DFT results

Formula & Space group & System & Method & Result & experiment \\
\hline
C40 NbSi2 & P6422 & - & PBEsol & lowest optical phonon at the zone centre (negative if imaginary) 141.9 cm⁻¹; mean linear thermal expansion coefficient at 300 K 6.902 10⁻⁶/K; mean Grüneisen parameter at 300 K 1.539; heat capacity at constant pressure at 300 K 65.85 J/(mol K); entropy at 298.15 K 63.75 J/(mol K) & linear thermal expansion coefficient = 11.7 10⁻⁶/K (hexagonal), heat capacity = 64.6 J/(mol K) (298.15 K), standard entropy = 69.9 J/(mol K) (hexagonal, 298 K) \\
Mg2SeS & P4/mmm & - & PET-OMAD-S (machine-learned potential) & mean linear thermal expansion coefficient at 300 K 18.11 10⁻⁶/K; mean Grüneisen parameter at 300 K 1.848; heat capacity at constant pressure at 300 K 95.44 J/(mol K); entropy at 298.15 K 120.16 J/(mol K) & - \\
marcasite-type FeSe2 & Pnnm & - & PBEsol & mean linear thermal expansion coefficient at 300 K 8.485 10⁻⁶/K; mean Grüneisen parameter at 300 K 1.509; heat capacity at constant pressure at 300 K 68.25 J/(mol K); entropy at 298.15 K 76.29 J/(mol K) & heat capacity = 72.9 J/(mol K) (298 K), standard entropy = 86.79 J/(mol K) (298.15 K, quoted from a thermodynamic data assessment) \\
Hg$_3$Sr$_2$Ba & #164 & - & PBEsol & mean linear thermal expansion coefficient at 300 K 23.15 10⁻⁶/K; mean Grüneisen parameter at 300 K 1.643; heat capacity at constant pressure at 300 K 156.18 J/(mol K); entropy at 298.15 K 338.82 J/(mol K) & - \\
Li2RhSb & F-43m & - & PBEsol, quasi-harmonic to first order, at constant pressure, with the electrons' part, if any & heat capacity at constant pressure at 300 K by PBEsol 91.6 J/(mol K) & - \\
chalcopyrite copper aluminum sulfide (CuAlS2) & - & - & PBEsol & lowest optical phonon at the zone centre (negative if imaginary) 81.64 cm⁻¹; mean linear thermal expansion coefficient at 300 K 6.149 10⁻⁶/K; mean Grüneisen parameter at 300 K 0.844; heat capacity at constant pressure at 300 K 86.84 J/(mol K); entropy at 298.15 K 107.00 J/(mol K) & - \\
BiPb$_3$AgTe$_5$ & #160 & temperature: 600 & self-consistent phonons (a learned potential corrected by r2SCAN+rVV10, on DFT's structure as the potential relaxed it when warm) & vibrational entropy at 600 K by SCPH in a potential corrected to r2SCAN 706 J/(mol K) & - \\
Cu$_2$SrGeS$_4$ & #121 & element: Cu & r2SCAN, harmonic, at constant volume & harmonic heat capacity at 298 K by r2SCAN 183.2 J/(mol K) & - \\
SnPdMgCu & #216 & - & PBEsol & lowest optical phonon at the zone centre (negative if imaginary) 93.29 cm⁻¹; mean linear thermal expansion coefficient at 300 K 21.59 10⁻⁶/K; mean Grüneisen parameter at 300 K 2.896; heat capacity at constant pressure at 300 K 101.44 J/(mol K); entropy at 298.15 K 162.36 J/(mol K) & - \\
Sc4Bi3Sb & Pm-3m & - & PBEsol & heat capacity at constant pressure at 300 K 194.40 J/(mol K); entropy at 298.15 K 310.40 J/(mol K) & - \\
zinc-blende Si$_{0.5}$Ge$_{0.5}$ & - & - & PET-OMAD-S (machine-learned potential) & mean linear thermal expansion coefficient at 300 K 3.602 10⁻⁶/K; mean Grüneisen parameter at 300 K 0.488; heat capacity at constant pressure at 300 K 21.65 J/(mol K); entropy at 298.15 K 26.10 J/(mol K) & - \\
BeSiO$_3$ & #39 & - & r2SCAN, quasi-harmonic to first order, at constant pressure & heat capacity at constant pressure at 300 K by r2SCAN 71.0 J/(mol K) & - \\